We ran r²SCAN on monoclinic Ca2B6O11 [P21/c] and found that its volume is 9.7 Å3/atom.
When orthorhombic Hg2ZnS3 [Cmc21] is calculated with GGA-PBEsol, the volume is 23.2 Å3/atom.
We ran PET-OMAD-S (machine-learned potential) on InSb and found that its volume is 34.6 Å3/atom. Experimentally, it has a volume of 33.85 Å³/atom (diffraction).
When cubic RbPbRhF6 [F-43m] (at 6 GPa) is calculated with r²SCAN, the volume is 13.4 Å3/atom.
When cubic CuFeCr4Se8 [F-43m] is calculated with r²SCAN, the volume is 20.4 Å3/atom.
When tetragonal ZrS [I41md] is calculated with r²SCAN, the volume is 17.9 Å3/atom. Experimentally, ZrS (P4/nmm) has a volume of 19.88 Å³/atom (diffraction).
When hexagonal V [P63/mmc] is calculated with r²SCAN, the volume is 13.6 Å3/atom. In experiments on V (Im-3m), the volume is 13.85 Å³/atom (diffraction).
We ran SevenNet-l3i5 (machine-learned potential) on orthorhombic Co7Pt [Immm] and found that its volume is 11.6 Å3/atom.
We ran r²SCAN on rhombohedral CuSc3Zr4N8 [R-3m] and found that its volume is 11.7 Å3/atom.
When tetragonal TaVMo [P4/nmm] is calculated with r²SCAN, the volume is 15.6 Å3/atom.
We ran HSE on rhombohedral Cd4Zn3S5Te2 [R3m] (+0.5% biaxial strain in the (0001) plane) and found that its volume is 25.7 Å3/atom.
We ran r²SCAN on monoclinic Sr2BiSbO6 [P21/c] and found that its volume is 14.7 Å3/atom.